Simulation summary

When unstrained SrS (NaCl structure, Fm-3m) is measured, the static permittivity is 8.5 (polycrystal, 298 K). At the PBEsol level, SrS [Fm3̄m, No. 225] (in the CaS lattice) shows a low-frequency dielectric constant of 9.8.

At the r2SCAN+rVV10 level, Pb₂Os(CN)₆ [P3̄, No. 147] shows a low-frequency dielectric constant of 11.8.

In experiments on unstrained C (diamond, Fd-3m), the static permittivity is 5.68 (at 1 GHz). At the PBE level, cubic diamond (C) (uniaxially strained by +4.5% along [001], zero transverse strain) shows a low-frequency dielectric constant of 6.0.

In experiments on HfSSe (P-3m1), the static permittivity is 37 (CdI2 type, in the basal plane, 298 K, infrared reflectance). At the PBE+D3(BJ) level, HfSSe [P3̄m1, No. 164] shows a low-frequency dielectric constant of 36.6.

Experiment gives unstrained BeO (P63mc) a static permittivity of 6.7 (at 10 GHz). According to PBE, wurtzite BeO [P6₃mc, No. 186] ((0001) in-plane biaxial strain of +1.2%) has a low-frequency dielectric constant of 7.6.

In the lab, unstrained Ag3VO4 (C2/c) shows a static permittivity of 13 (polycrystal, 92% dense, 298 K, AC impedance spectroscopy). According to PBEsol, monoclinic Ag₃VO₄ (biaxially strained by -2.25% in the (001) plane, cell otherwise fixed) (remark: doubtful) has a low-frequency dielectric constant of 12.2.

According to PBE, GaAl₃B₂N₆ [Cm, No. 8] has a low-frequency dielectric constant of 13.7.

According to r2SCAN+rVV10, Sc(IO₃)₃ [R3̄, No. 148] has a low-frequency dielectric constant of 12.2.

According to r2SCAN+rVV10, MgBe₂Br₆ [Pmm2, No. 25] has a low-frequency dielectric constant of 5.5.

At the r²SCAN level, CuScO₂ [P2/c, No. 13] shows a low-frequency dielectric constant of 13.6.

According to PBE+D3(BJ), AlBNP [P6̄m2, No. 187] (remark: doubtful) has a low-frequency dielectric constant of 16.0.

In experiments on MgO (Fm-3m), the static permittivity is 9.65 (298 K, dielectric measurement). According to LDA, rock-salt MgO has a low-frequency dielectric constant of 9.7.

As measured, TlCl (Pm-3m) has a static permittivity of 31.9 (dielectric measurement at 2 MHz). At the r2SCAN+rVV10 level, rock-salt TlCl shows a low-frequency dielectric constant of 16.2.

According to PBEsol, Cs2ClBr [P4/mmm] (-1.5% biaxial strain in the (001) plane) has a low-frequency dielectric constant of 8.4.

In experiments on CaCl2 (Pnnm), the static permittivity is 10.5 (deformed rutile). At the PBEsol level, orthorhombic CaCl₂ [Pnnm, No. 58] shows a low-frequency dielectric constant of 7.1.

At the PBE level, Mg₄SSeTe₂ [P3m1, No. 156] shows a low-frequency dielectric constant of 8.0.